Calculated properties

Calculations on CsBrF2 in P63/mmc, no. 194 with BLYP (remark: doubtful: it relaxed to a cell whose proportions differ from the given one's by over 8%) yield a formation energy per atom of -2.02 eV atom⁻¹.

Calculations on a Sb vacancy defect (Vac(Sb)) in SrCaMgSbAs in Cmc21, no. 36 with hybrid DFT (HSE06) yield a (2+/1+) thermodynamic transition level above the valence band edge of 0.46 eV, a (2+/1+) thermodynamic transition level below the conduction band edge of 1.10 eV, a (1+/0) thermodynamic transition level above the valence band edge of 1.52 eV and a (1+/0) thermodynamic transition level below the conduction band edge of 0.04 eV.

With DFT (r2SCAN), we obtain for a (10-11)-oriented BaPb3-type YAl3 surface (top layer half a layer of YAl, then Y) a vacuum work function of 3.40 eV.

Calculations on LaAuGa6 in P4/mmm, no. 123 (under 20 GPa pressure) with hybrid DFT (HSE06) yield a lowest ω_opt(Γ) (< 0 if imaginary) of 35.87 cm^-1.

With PET-OMat-S (machine-learned potential), we obtain for AlCrNi2C in P4/mmm, no. 123 a lowest ω_opt(Γ) (< 0 if imaginary) of 104.8 cm^-1.

With DFT (r2SCAN), we obtain for PdSi4P4 in P1, no. 1 (calculated at 300 K) a median mean free path of heat carriers of 140 nm, a median speed of heat-carrying phonons of 3.8 km/s and a median relaxation time τ of the heat carriers of 32 ps.

With r²SCAN+rVV10, we obtain for MnGa2Se4 in P-42m, no. 111 a spacing between the uppermost valence band and the next one of like spin of 0.00 eV.

Calculations on La8Ag2Au in C2/m with DFT (r2SCAN) yield a main component V_zz of the EFG tensor at Ag of 9.97 ×10²¹ V/m² and an asymmetry parameter of the electric field gradient at Ag of 0.49.

With r²SCAN with HSE06 band edges, we obtain for Co vacancy in CoAsS in Pmn21 (in the growth that favours it most) (remark: further charges may be stable) a formation energy at the VBM for charge state -1 of 2.33 eV, a formation energy at the VBM for charge state -2 of 2.74 eV and a formation energy at the VBM for charge state -3 of 4.34 eV.

With r²SCAN+rVV10, we obtain for W(110)/Ti-terminated Ti3AlC2(0001) a work of separation W_sep of 5.12 J/m^2, a metal–substrate work of adhesion W_a (not exceeding 2σ_metal) of 5.12 J/m^2, a wetting angle θ of 72.0 ° and an interfacial distance of 2.46 angstrom.

Calculations on Nb3C2As in P63/mmc with DFT (r2SCAN) yield an elastic tensor component C11 of 346 GPa, an elastic tensor component C12 of 89.2 GPa, an elastic tensor component C13 of 209 GPa, an elastic tensor component C33 of 357 GPa and an elastic tensor component C44 of 157 GPa.

With DFT (r2SCAN), we obtain for InMo4Se8 in F-43m a main component V_zz of the EFG tensor at In of 1.41 ×10²¹ V/m², an asymmetry parameter of the electric field gradient at In of 0.41, an In quadrupolar coupling magnitude of 26.3 MHz, a highest zero-field quadrupole resonance frequency of the In nuclei of 4.32 MHz, a main component V_zz of the EFG tensor at Mo of -2.47 ×10²¹ V/m² and an asymmetry parameter of the electric field gradient at Mo of 0.58.

With DFT (r2SCAN), we obtain for SrGaSbO in P63mc, no. 186 (calculated at 600 K) a lattice contribution to the thermal conductivity parallel to a of 4.0 W/(m K), a lattice thermal conductivity κ_l in the b direction of 4.0 W/(m K) and a lattice part of the thermal conductivity along c of 1.5 W/(m K).

With r²SCAN+rVV10 shifted to the HSE06 gap, we obtain for C14H19N3O3 in P-1, no. 2 a long-wavelength refractive index of 1.66, an electronic contribution to the dielectric constant of 2.75, an index of refraction at 589 nm of 1.69, a birefringence Δn at long wavelengths of 0.175, a refractive-index anisotropy at 589 nm of 0.198 and an Abbe number of 34.

Calculations on Rb2SiS3 in C2/m, no. 12 (calculated at 300 K) with r²SCAN+rVV10 yield a phonon thermal conductivity in the a direction inside one 100 nm grain of 0.61 W/(m K), a phonon thermal conductivity in the b direction inside one 100 nm grain of 0.89 W/(m K) and a κ_L along c in a single 100 nm grain of 0.54 W/(m K).

With r²SCAN+rVV10, we obtain for TlMgSbS3 in P21/m, no. 11 a m_h at 10° to [100] of 0.35 m₀, a hole mass along the b-axis of 0.37 m₀ and a hole effective mass at 10° from the normal to the ab plane of 2.2 m₀.

With r²SCAN+rVV10 with HSE06 band edges, we obtain for HfC(100) [Fm-3m]/ZnF2(100) [P42/mnm] (remark: this method failed a lab check: a barrier's change between two metals on one substrate) a Schottky barrier to the conduction band of 0.934 eV and a Schottky barrier to the valence band of 5.22 eV.

Calculations on Tl8NpS6 in R-3 with r²SCAN+rVV10 yield a spacing between the uppermost valence band and the next one of like spin of 0.00 eV.

With r²SCAN+U, we obtain for LiMnBO3 in P-6 a volume per atom of 10.1 Å3/atom. When it is measured, the volume is 10.11 Å³/atom (diffraction).

With DFT (r2SCAN), we obtain for VNiIrGa in I-4m2, no. 119 a normalized volume derivative of the magnetic moment, (V/M)(dM/dV) of 1.34 and a B of 230 GPa.

With r²SCAN+rVV10 with HSE06 band edges, we obtain for S-site F (F(S)) in Ag3TaS4 in P-43m, no. 215 a (1+/0) thermodynamic transition level above the valence band edge of 1.66 eV, a (1+/0) thermodynamic transition level below the conduction band edge of 1.12 eV, a (0/1−) thermodynamic transition level above the valence band edge of 1.72 eV and a (0/1−) thermodynamic transition level below the conduction band edge of 1.06 eV.

With DFT (r2SCAN), we obtain for Cs2Np2O7 in C2/m, no. 12 a spacing between the uppermost valence band and the next one of like spin of 0.51 eV.

With r²SCAN+U, we obtain for ZnCrP2O7 in P-1, no. 2 (remark: without LO-TO splitting) a highest phonon wavenumber at q = 0 (without LO–TO splitting) of 1178 cm^-1.

With DFT (r2SCAN), we obtain for NaBa4CuO4(CO3)2 in I-42m, no. 121 a formation energy per atom of -2.30 eV atom⁻¹.